compound & symmetry & case & expt. & theory & remark & result \\
\hline
CoTeBr & P3m1 & - & - & r2SCAN meta-GGA & - & hole effective mass (harmonic mean over directions) 1.609 m0 \\
AuPd$_{14}$Fe & Amm2 & - & - & r2SCAN meta-GGA & - & nearest-neighbour Fe–Pd distance 2.72 Å; shortest Pd–Pd distance 2.73 Å; nearest-neighbour Pd–Au distance 2.75 Å \\
Ga$_2$MgF$_6$(31$\bar{1}$) surface & C2/c & half a plane of F termination above F, half a plane of F and F, from the bulk band edges & - & HSE06 hybrid DFT & - & CBM depth below vacuum 3.48 eV \\
BiGa$_3$B$_4$O$_{12}$ & R32 & - & - & r2SCAN meta-GGA & - & per-axis rms displacement of Bi atoms from equilibrium at 0 K 0.031 Å; per-axis rms displacement of Ga atoms from equilibrium at 0 K 0.036 Å; per-axis rms displacement of B atoms from equilibrium at 0 K 0.050 Å; per-axis rms displacement of O atoms from equilibrium at 0 K 0.055 Å \\
SnGe2Br6 & C2/m & - & - & rVV10 & - & E$_f$ -0.93 eV/atom \\
GeS$_2$ & P4$_2$/nmc & Al substituting for Ge, at the chemical potential limit most favorable to the defect & - & r2SCAN+rVV10 with HSE06 band edges & further charges may be stable & ΔH$_f$ (E$_F$ = E$_{VBM}$ + E$_g$/2) 0.34 eV \\
Ti$_7$Ca$_2$O$_{16}$ & R$\bar{3}$ & - & - & r2SCAN meta-GGA & - & calculated bandgap 2.95 eV \\
Sn$_2$In$_5$ & C2/m & - & - & r2SCAN meta-GGA & - & a-axis lattice constant 10.93 Å; cell length b 4.792 Å; cell parameter along the c axis 7.181 Å; calculated density 7.210 g/cm3; average nearest-neighbor distance 3.271 Å; angle β between the conventional lattice vectors a and c 96.30 degrees \\
CoCeNa$_2$F$_8$ & P2/m & - & - & HSE06 hybrid DFT & - & max abs(m) in Co atomic spheres 2.64 μB \\
AuY$_2$Si$_2$ & C2/m & - & - & r2SCAN meta-GGA & - & PDOS(E$_F$) of yttrium 4d orbitals per eV per atom of Y 0.92; PDOS(E$_F$) of gold 5d orbitals per eV per atom of Au 0.10; PDOS(E$_F$) of silicon 3p orbitals per eV per atom of Si 0.24 \\
Sr$_{3}$InRhO$_{6}$ & R$\bar{3}$c & La replacing Sr & - & DD-RSH-CAM & further charges may be stable & transition level ε(+/0) measured from the VBM 3.79 eV; transition level ε(+/0) measured down from the CBM 0.81 eV \\
FeVO3 & R32 & - & - & r2SCAN+U & - & volume 10.2 Å³ per atom \\
NiPdZn2 & P4/mmm & - & - & r2SCAN meta-GGA & - & real part of the dielectric function at 633 nm -6.8; optical dielectric constant (imaginary part, 633 nm) 15 \\
AlP(110) with a FeGe overlayer & - & - & - & r2SCAN with HSE06 band edges & this method failed a lab check: a barrier's change between two contacts on one III–V crystal; this method failed a lab check: a barrier's change between two nitrides or other such compounds on Si or Ge & electron barrier height 0.718 eV; hole barrier height 1.54 eV \\
SnCdPbMgTe$_4$ & P2/m & - & - & r2SCAN meta-GGA & - & min. optical phonon freq. at Γ (imag. as negative) 30.67 1/cm \\
Ga$_3$Co$_2$Mn & P4/mmm & (110)-plane biaxial strain: -1.2% & - & PET-OMat-S (machine-learned potential) & - & min. optical phonon freq. at Γ (imag. as negative) 99.82 1/cm \\
BN & F$\bar{4}$3m & migration of the Sn$_\text{B}$–V$_\text{B}$ pair, zinc-blende, q = -2 & - & HSE06 hybrid DFT & - & migration barrier for 3D percolation 4.20 eV \\
InLa$_5$ & P$\bar{6}$2m & - & - & r2SCAN meta-GGA & - & ε$_2$ at 3 eV excluding the intraband (Drude) term 9.7; ε$_2$ at 5 eV excluding the intraband (Drude) term 4.1 \\
Hf$_2$Nb$_2$GeSi & P4mm & at the lattice parameters of Nb$_2$Ti$_2$GeSi & - & DFT (PBEsol) & - & D(E) averaged from about 0.2 eV below to about 0.2 eV above E$_F$ 0.546 states/eV per atom \\
SiO$_2$ & C2 & - & SiO2 (P3221): volume = 12.56 Å³/atom (298 K, diffraction) & r2SCAN meta-GGA & - & volume 13.6 Å³ per atom \\
GaFeCo$_2$ & P4/mmm & at the lattice parameters of Co$_2$FeAl & - & HSE06 hybrid DFT & without LO-TO splitting & ω$_{max}$(Γ) 289 1/cm \\
K$_2$Zn(H$_2$P$_2$O$_7$)$_2$·2H$_2$O & P$\bar{1}$ & electron transport & - & r2SCAN with spin–orbit coupling & - & thermopower at 300 K for a doping level of 1e+18 cm⁻³ -409 μV/K; thermopower at 300 K for a doping level of 1e+19 cm⁻³ -218 μV/K; thermopower at 300 K for a doping level of 1e+20 cm⁻³ -71 μV/K \\
NiCo$_2$Ge$_2$ & Pmma & - & - & r2SCAN meta-GGA & - & magnetic moment at the Ni site 0.07 μB \\
La2(HPO3)3·H2O & C2/c & - & - & r2SCAN with spin–orbit coupling & - & SOC-induced valence-band spin splitting 0.00 meV; VB spin-splitting coefficient α 0.00 eV Å; spin splitting of the conduction band 0.00 meV; conduction-band spin-splitting coefficient α 0.00 eV Å \\